Ni₄CoTa (P6/mmm) / r2SCAN with spin–orbit coupling / magnetocrystalline anisotropy K -0.94 MJ/m³ / magnetocrystalline energy -0.40 meV per magnetic atom / magnetization due to electron spin 0.20 T
Cd3ZnS4 (P-43m), Li on Cd's site / r2SCAN with HSE06 band edges / (0/+) thermodynamic transition level above the valence band edge 0.23 eV / donor ionization energy (0/+) 2.10 eV / acceptor ionization energy (−/0) 0.31 eV / (−/0) thermodynamic transition level below the conduction band edge 2.02 eV
PuYNa₂S₄ (P2/m) / r2SCAN shifted to the HSE06 gap / calculated absorption edge offset above Eg 0.26 eV / direct optical absorption onset E_onset at 10 μm⁻¹ 3.22 eV / optical absorption coefficient for vertical transitions at a wavelength of 589 nm 0.18 per μm / theoretical maximum power conversion efficiency of a 0.5 μm thick solar cell from direct absorption 15.3 %
Au₃Rb₃P₂ (R3̄m) / PBEsol, with the gap widened to HSE06's / high-frequency dielectric constant with the band gap corrected to the HSE06 value 6.8 / ε_static (Eg widened to the HSE06 value) 12.9
VTiLa₂O₆(010) slab (P2₁/c), top layer O, then O and La / r2SCAN+U / γ_surf 1.33 J/m2
CrSiTe₃ (R3̄) / r2SCAN+rVV10 / energy above the ground-state hull 0.0 meV/atom / cohesive energy per atom 3.54 eV per atom / D_calc 5.51 g/cm³ / heat of formation with spin-orbit effects included -0.319 eV per atom [measured: density 5.621 g/cm³ (hexagonal, calculated from X-ray cell)]
Fe3GaSn2 (P6/mmm) / r2SCAN / average net Bader charge per Fe atom -0.01 e / average net Bader charge per Ga atom 0.03 e / average net Bader charge per Sn atom 0.01 e
Bi-II(100) slab, top layer Bi, then Bi / r2SCAN+rVV10 / change in distance of the outermost Bi atoms from the slab midplane on relaxation -0.19 angstrom
rhombohedral TiBaO₃, external pressure of 15 GPa / AM05 / volume 11.8 Å³ per atom [measured: TiBaO3 (R3m) at ambient pressure: volume 12.84 Å³/atom (diffraction)]
La2MnIn8 (P4/mmm) / r2SCAN / maximum local spin magnetic moment μ_spin within a sphere 3.84 Bohr magnetons
Cu₃SbSe₄ (I4̄2m) / r2SCAN+rVV10 / bulk modulus B 69 GPa
PuMgTlCl₆ (P3̄1c) / r2SCAN+U / width of the fully spin-polarized energy window below the VBM 1.04 eV / energy of the other spin channel's band edge above the conduction band minimum 1.68 eV